Within r2SCAN, Cs3GaWO6 (P2/m) (remark: without LO-TO splitting) is found to have a highest Γ-point phonon frequency of 947 1/cm.

Within r2SCAN, beta-dizirconium oxide phosphate (remark: without LO-TO splitting) is found to have a highest Γ-point phonon frequency of 1287 1/cm.

LiPdIn2 (Fm-3m, #225) was studied in LDA (remark: without LO-TO splitting), where its highest Γ-point phonon frequency equals 320 1/cm.

In experiments on BaF2 (Fm-3m), the highest zone-centre phonon is 240.9 cm⁻¹ (fluorite, single crystal, 300 K, Raman spectroscopy). frankdicksonite (barium difluoride) was studied in PET-OMAD-S (machine-learned potential) (remark: without LO-TO splitting), where its highest Γ-point phonon frequency equals 236 1/cm.

TiMoC (I41md, #109) was studied in r2SCAN (remark: without LO-TO splitting), where its highest Γ-point phonon frequency equals 697 1/cm.

Experiment gives unstrained SiC (3C (zinc blende), F-43m) a highest zone-centre phonon of 797.5 cm⁻¹ (292 K, FTIR reflectance). zinc-blende carborundum (-2% uniaxial strain along [110]) was studied in PBEsol (remark: without LO-TO splitting), where its highest Γ-point phonon frequency equals 807 1/cm.

Within PET-OMAD-S (machine-learned potential), MoSi2-type TaNi2 (remark: without LO-TO splitting) is found to have a highest Γ-point phonon frequency of 248 1/cm.

hexagonal close-packed lutecium was studied in PET-OMat-S (machine-learned potential) (remark: without LO-TO splitting), where its highest Γ-point phonon frequency equals 114 1/cm.